Computed values

Task: estimate the r2SCAN+rVV10 result for BeAlAsTe in P3m1.
Answer: ρ_calc 4.37 g/cc, decomposition energy ΔEd (compound minus competing phases) 29 meV/atom and E_coh per atom 3.80 eV/atom

Q: What does PET-OMAD-S (machine-learned potential) give for In2AlSb3 in Imm2?
A: The θD^el is 215.0 K.

Task: estimate the r2SCAN result for SrHf2O4F2 in C2/c.
Answer: ρ_calc 7.95 g/cc, decomposition energy ΔEd (compound minus competing phases) 84 meV/atom and E_coh per atom 6.93 eV/atom

Task: estimate the r2SCAN result for KMnSb in P4/nmm.
Answer: maximum atomic magnetic moment μ_max 4.27 μ_B, μ_0M_s 0.00 T and energy of the lowest non-ferromagnetic order relative to the ferromagnetic state -272 meV per magnetic atom
In the lab, it shows an ordered moment of 4.1 μB (powder, for Mn, 11 K, neutron diffraction).

Task: estimate the rVV10 result for a 2D sheet of CdCl2-type CoCl2 (number of layers: 3).
Answer: cleaving energy 0.29 J/m²

Q: What does r2SCAN give for YCuTe2 in P3m1?
A: The ρ_calc is 6.00 g/cc, the decomposition energy ΔEd (compound minus competing phases) is 25 meV/atom and the E_coh per atom is 4.20 eV/atom.

Task: estimate the LDA result for Ba3CdO4 in Pm-3m.
Answer: isotropic shear modulus μ (Hill approximation) 39.35 GPa, Young's modulus (Voigt–Reuss–Hill average) 103.2 GPa, ω_max(Γ) of the simulation cell 270.7 1/cm, Poisson's ratio νH in the Hill approximation 0.312, polycrystalline P-wave velocity 4.690 km/s and transverse wave speed cT in a polycrystalline solid 2.452 km/s

Task: estimate the HSE06 result for ZnTeO3 in P63.
Answer: calculated minimum direct band gap 4.97 eV

Q: What does r2SCAN give for Pa2Os2Ir4B in I4/mmm?
A: The ρ_calc is 19.08 g/cc, the E_coh per atom is 7.80 eV/atom and the N(EF) is 0.454 per eV per atom.

Q: What does r2SCAN+rVV10 give for Cs2HfOSe2 in Cmcm?
A: The atomic volume is 32.3 Å^3/atom.

Task: estimate the PBEsol result for YAlSi in P-6m2.
Answer: PBEsol temperature derivative of pressure at constant volume and 300 K 2.85 MPa/K

Q: What does r2SCANh give for Li4Ni3FeO8 in P-1?
A: The maximum atomic magnetic moment μ_max is 3.96 μ_B, the μ_0M_s is 0.00 T and the energy of the lowest non-ferromagnetic order relative to the ferromagnetic state is -5 meV per magnetic atom.

Task: estimate the r2SCAN result for CoCu5 in P4/mmm.
Answer: net magnetic moment μ 0.30 Bohr magnetons per atom

Q: What does r2SCAN give for Lu5Re2O12 in C2/m?
A: The net magnetic moment μ is 0.00 Bohr magnetons per atom.

Task: estimate the PBEsol result for Sc3ZrSb2 in I4/mmm.
Answer: calculated bandgap energy 0.00 eV

Q: What does r2SCAN give for NaMo6Se2S6 in R-3 (spin-unpolarized)?
A: The atomic volume is 19.3 Å^3/atom.

Task: estimate the PBEsol result for B2PSb in R3m (+1.5% strain applied along the [0001] axis).
Answer: mean ε_trans -0.178 %

Task: estimate the vdW-DF result for Ba3Sr2Ta2Nb2O15 in P3m1.
Answer: hole conductivity effective mass (directional harmonic mean) 1.528 m₀

Q: What does r2SCAN+U+rVV10 give for Cs3W2Cl9 in R3m?
A: The net magnetic moment μ is 0.00 Bohr magnetons per atom.

Task: estimate the HSE06 result for PbBrCl3 in P21/c.
Answer: calculated bandgap energy 3.17 eV

Q: What does PBEsol give for TaSbS2 in P-6m2?
A: The min. optical phonon freq. at Γ (imag. as negative) is 43.84 1/cm.

Task: estimate the PBEsol result for antifluorite Li2Se (under 6 GPa pressure).
Answer: atomic volume 15.6 Å^3/atom
As measured, Li2Se (Fm-3m) at ambient pressure has a volume of 18.05 Å³/atom (diffraction).

Task: estimate the r2SCAN+U result for Na2NiAlF7 in Imma.
Answer: ρ_calc 3.40 g/cc and decomposition energy ΔEd (compound minus competing phases) 4 meV/atom

Q: What does r2SCAN+U give for NaMn2CrO6 in C2/c?
A: The calculated minimum direct band gap is 1.85 eV.

Task: estimate the PET-OMat-S (machine-learned potential) result for Li2ZrN2 in P-3m1 (-1% strain applied along the [11-20] axis).
Answer: strain energy Es 1.057 meV/atom and uniaxial stress (+ tensile, − compressive) -3.325 GPa

Task: estimate the r2SCAN, averaged at 300 K result for Li2GeO3 in Cmc21.
Answer: mean hole effective mass mh* 3.84 m₀

Q: What does r2SCAN give for GaNbO3 in R-3?
A: The atomic volume is 16.6 Å^3/atom.

Q: What does r2SCAN give for ZnGaO(AsO4) in C2/c?
A: The calculated bandgap energy is 2.60 eV.

Q: What does r2SCAN give for CuAu-ordered Ga0.5Al0.5As (-0.8% strain applied along the [001] axis)?
A: The hole conductivity effective mass (directional harmonic mean) is 0.199 m₀, the strain energy Es is 0.380 meV/atom and the uniaxial stress (+ tensile, − compressive) is -0.643 GPa.

Q: What does r2SCAN give for BaAl3 in Cmcm?
A: The atomic volume is 26.3 Å^3/atom.

Task: estimate the PBE result for ScNiBN in P4/nmm.
Answer: net magnetic moment μ 0.00 Bohr magnetons per atom

Q: What does r2SCAN give for Li2O2 in P-62m?
A: The shear modulus is 47 GPa and the Young's modulus E is 119 GPa.